Measured properties

Q: What cell volume has been measured for SrRh2 (MgCu2 type, Fd-3m, Z = 8, sintered under argon)?
A: 455.6 Å³.

Task: give the experimental result for Na2P2PbO7 (P-1, Z = 2, diffraction).
Answer: cell volume 323 Å³

Q: What cell volume has been measured for Ca2Ge (P63mc, Z = 2, diffraction)?
A: 188.3 Å³.

Task: give the experimental result for Cs2PdBr6 (Fm-3m, 36 atoms per cell).
Answer: cell volume 1198 Å³

Q: What cell volume has been measured for MgMn6Ge6 (P6/mmm, Z = 1, X-ray powder diffraction)?
A: 189.7 Å³.

Q: What cell volume has been measured for Li2EuGeS4 (tetragonal, I-42m, 16 atoms per cell, 173 K)?
A: 329.6 Å³.

Q: What cell volume has been measured for HoTl (Pm-3m, 2 atoms per cell, diffraction)?
A: 51.48 Å³.

Q: What cell volume has been measured for Ni3S2 (R32, hexagonal axes, 15 atoms per cell, diffraction)?
A: 199.1 Å³.

Q: What cell volume has been measured for GdPH5CO7 (P-1, 30 atoms per cell, 296 K, diffraction)?
A: 324.8 Å³.

Task: give the experimental result for SrFe2P4O14 (P-1, Z = 1, 298 K, diffraction).
Answer: cell volume 255.1 Å³

Task: give the experimental result for NbSe2 (P63/mmc, Z = 2, diffraction).
Answer: cell volume 128.7 Å³

Q: What cell volume has been measured for PuBi (Fm-3m, 8 atoms per cell, X-ray diffraction)?
A: 256 Å³.

Task: give the experimental result for V6Fe4Cu3O24 (P-1, Z = 1, diffraction).
Answer: cell volume 461.9 Å³

Task: give the experimental result for Zn4(BO2)6S (sodalite type, I-43m, 46 atoms per cell).
Answer: cell volume 446 Å³

Q: What cell volume has been measured for Na2La2Ti3O10 (I4/mmm, 34 atoms per cell, powder XRD)?
A: 420 Å³.

Task: give the experimental result for Th5Sn3 (P63/mcm, 16 atoms per cell, diffraction).
Answer: cell volume 488.5 Å³

Task: give the experimental result for TiO2 (P42/mnm, 6 atoms per cell, diffraction).
Answer: cell volume 62.28 Å³

Q: What cell volume has been measured for ScF3 (Pm-3m, 4 atoms per cell, 300 K, diffraction)?
A: 64.6 Å³.

Task: give the experimental result for Tl2SiF6 (Fm-3m, Z = 4, 298 K, X-ray powder diffraction).
Answer: cell volume 629 Å³

Q: What cell volume has been measured for NaWO3 (perovskite, Pm-3m, Z = 1, cubic or pseudocubic perovskite cell)?
A: 57.61 Å³.

Q: What cell volume has been measured for Zr2Rh (CuAl2-type, I4/mcm, Z = 4)?
A: 236.3 Å³.

Q: What cell volume has been measured for Al2GeO4F2 (Pnma, Z = 4, 302 K, diffraction)?
A: 364 Å³.

Task: give the experimental result for Zr2Rh (CuAl2 type, I4/mcm, 12 atoms per cell, reacted at 1130 C).
Answer: cell volume 236.1 Å³

Q: What cell volume has been measured for Sb2O3 (cubic, Fd-3m, 80 atoms per cell)?
A: 1391 Å³.